Experimental results

- HfOs (Pm-3m, 2 atoms per cell, diffraction): volume of the conventional unit cell (experimental) 33.98 Å³
- K3GeTe3 (C2/c, Z = 8, diffraction): volume of the conventional unit cell (experimental) 2109 Å³
- YbFI (PbFCl type, P4/nmm, 6 atoms per cell): volume of the conventional unit cell (experimental) 147.6 Å³
- Cs6Dy21S34Cl (C2/m, 124 atoms per cell, 293 K, diffraction): volume of the conventional unit cell (experimental) 3404 Å³
- RbPbCO3F (P-6m2, 7 atoms per cell, single crystal, 213 K, single-crystal X-ray diffraction): volume of the conventional unit cell (experimental) 119.6 Å³
- Nd2Zr2O7 (Fd-3m, Z = 8, diffraction): volume of the conventional unit cell (experimental) 1219 Å³
- Mn (α, I-43m, 58 atoms per cell, 298 K): volume of the conventional unit cell (experimental) 702.6 Å³
- Ba2SnO4 (I4/mmm, 14 atoms per cell, powder): volume of the conventional unit cell (experimental) 227.8 Å³